PtAu2Cu4 (I4/mmm), Cu_Au× defect, 28-atom cell, μi = μi(pure element); r2SCAN meta-GGA; defect formation enthalpy ΔHf: 0.34 eV
MgIrPdSn (F-43m), 119Sn Mössbauer parameters; r2SCAN meta-GGA; Sn isomer shift relative to CaSnO3 or SnO2: 1.20 mm/s; quadrupole splitting ΔEQ of Sn: 0.00 mm/s
GeHfO3 (Pm-3m); r2SCAN meta-GGA; lowest photon energy hν with α ≥ 10 μm⁻¹: 2.820 eV; power reflection coefficient at 589 nm: 26.71 %; index of refraction at 589 nm: 3.139; optical constant k at λ = 589 nm: 0.021; index of refraction at 193 nm: 1.345; optical constant k at λ = 193 nm: 1.662
V3Co (Pm-3n), Bi substituting for V, 1 in 24; r2SCAN-L (remark: doubtful: the average over energy may be far from the value at the Fermi level itself, and can even change the other way); density of electronic states g(E) within roughly 0.4 eV on either side of the Fermi level: 1.044 states/eV per atom
ZrNb(PO4)3 (R3c); r2SCAN meta-GGA; calculated min. direct gap: 3.56 eV
Y3Au3Sb4 (I-43d), Te_Sb defect, in the growth limit that most favours this defect; r2SCAN with HSE06 band edges (remark: further charges may be stable); E_form at the VBM (q = +1): 0.12 eV; E_form at the VBM (q = 0): 1.08 eV
Hf3PtAl3Si2 (P-62m); r2SCAN meta-GGA; Hf 5d PDOS at EF (states/eV/Hf atom): 1.45; Pt 5d PDOS at EF (states/eV/Pt atom): 0.32; Al 3p PDOS at EF (states/eV/Al atom): 0.21; Si 3p PDOS at EF (states/eV/Si atom): 0.16
Sr2PdGa3Ge4 (P-4m2); r2SCAN meta-GGA; Drude plasma energy ħΩ_p: 4.42 eV; RMS Fermi velocity: 7.21 ×10⁵ m/s; bulk resistivity × electron mean free path: 21.8 ×10⁻¹⁶ Ω m²; ħω_p,min: 1.21 eV; maximum plasma frequency: 5.35 eV; ρλ product along the best axis: 15.3 ×10⁻¹⁶ Ω m²
K2Se3 (Cmc21); HSE06 with spin–orbit coupling; undoped electrical conductivity over relaxation time along the a axis at 900 K: 0.0030 ×10¹⁸ per Ω m s; intrinsic electrical conductivity in the b direction divided by the relaxation time at 900 K: 0.00012 ×10¹⁸ per Ω m s; ratio of c-axis electrical conductivity to relaxation time at 900 K without doping: 0.0016 ×10¹⁸ per Ω m s
BaAu2P4 (Fddd); HSE06 hybrid DFT; unit-cell parameter a: 6.399 Å; lattice parameter b: 9.111 Å; unit-cell parameter c: 22.49 Å; crystal density: 6.638 g/cm³; mean nearest-neighbor separation: 2.416 Å [experiment: a = 6.517, b = 8.867, c = 21.844 Å (293 K, diffraction, on the paper's own axes)]
EuGeBr4 (C2); r2SCAN+rVV10 shifted to the HSE06 gap; calculated onset–gap separation (E_onset − E_gap): 0.22 eV; threshold energy for direct absorption of 10 per micrometer: 5.79 eV; direct absorption coefficient at 589 nm: 0.00 per μm; ideal PCE at 0.5 μm absorber thickness (direct transitions only): 7.4 %
KEuPS4 (Pnma); r2SCAN+rVV10; S 3p electron count per atom (filled states): 4.6; centre of gravity of the occupied S 3p states with respect to the top of the valence band: -4.39 eV
ScZrIn2 (Cmmm); r2SCAN meta-GGA; V/N: 22.1 Å³/atom
C3H6N8 (P-1); r2SCAN+rVV10; E_hull: 246 meV/atom; cohesive energy Ec: 4.41 eV per atom; crystal density: 1.83 g/cm³
non-crystalline HfSiNO (atomic ratio Hf:Si:N:O = 18.2:18.2:18.2:45.5), B_i defect; HSE06 hybrid DFT (remark: this method missed its lab check in oxides; a learned potential made the glass); standard deviation over sites of the vertical charge transition level above the VBM, charge +2 to +3: 0.88 eV; standard deviation over sites of the vertical charge transition level above the VBM, charge +2 to +1: 0.31 eV
tolovkite (IrSbS) (P2_13), (111)-oriented surface, outermost layer 3 S, subsurface Sb, from the bulk band edges; r2SCAN meta-GGA; surface IP: 6.21 eV
tetragonal Nb3B2 (100) on a monoclinic Y2SiO5 (10-1) substrate, coincidence cell 2; r2SCAN+rVV10 (remark: this method failed a lab check: work of separation); separation work: 1.86 J m⁻²
GaAlCrF6 (C2); r2SCAN+U; mean Bader atomic volume of gallium: 24.2 Å^3; mean Bader atomic volume of aluminum: 3.0 Å^3; mean Bader atomic volume of chromium: 11.5 Å^3; mean Bader atomic volume of fluorine: 15.5 Å^3
(100)-oriented ordered PbS0.8Te0.2 surface (Immm), film thickness 8.5 Å; vdW-DF3-opt1; E_vac − E_CBM: 3.72 eV
Ba3Br2Cl4 (Amm2); DFT (PBEsol); static εr: 13.1
Mg14ZnMnO16 (Pmmm); r2SCAN+U; frequency of the highest phonon mode: 693 cm-1; ωLO,max at Γ: 686 cm-1; average phonon frequency: 382 cm-1; Debye temperature ΘD based on the mean phonon frequency ⟨ω⟩: 732 K; largest gap in the phonon spectrum: 0 cm-1; zero-point energy: 71.0 meV/atom
C20H18O8 (P-1); r2SCAN+rVV10; me* (DOS): 2.7 m₀; CB effective density of states at 300 K: 1.1e+20 cm^-3; spacing of the two lowest CBs: 0.89 eV; hole effective mass mp*: 4.5 m₀; hole density-of-states effective mass: 6.3 m₀; valence-band effective DOS at 300 K: 3.9e+20 cm^-3
Zr4Rh3Ir (I4/mmm); r2SCAN meta-GGA; average imaginary part of the interband relative permittivity (800–2500 nm): 29
(110)-oriented Na5AsSe4Br2 surface (Amm2); r2SCAN+rVV10; surface formation energy: 0.36 J m⁻²